r²SCAN+rVV10 with HSE06 band edges predicts that the cubic CoGa(110)/tetragonal SrTiN2(001) contact (remark: this method failed a lab check: a barrier's change between two metals on one substrate) has an electron barrier of 1.51 eV and a hole barrier of 0.407 eV.

r²SCAN+U predicts that CrVO4 [Imma] has a volume of 10.1 Å³/atom. When CrVO4 (Cmcm) is measured, the volume is 11.38 Å³/atom (diffraction).

r²SCAN with HSE06 band edges gives antisite As on the Al sublattice in Al2As3Ga [Cc] (4a site at x = 0.5, y = 0.08, z = 0.5, growth conditions giving the lowest defect formation energy) a formation energy with Fermi level in mid gap of 1.68 eV.

DFT-r2SCAN predicts that Cs3AgAl4O8 [Cmcm] has a magnetic moment of 0.00 μB/atom.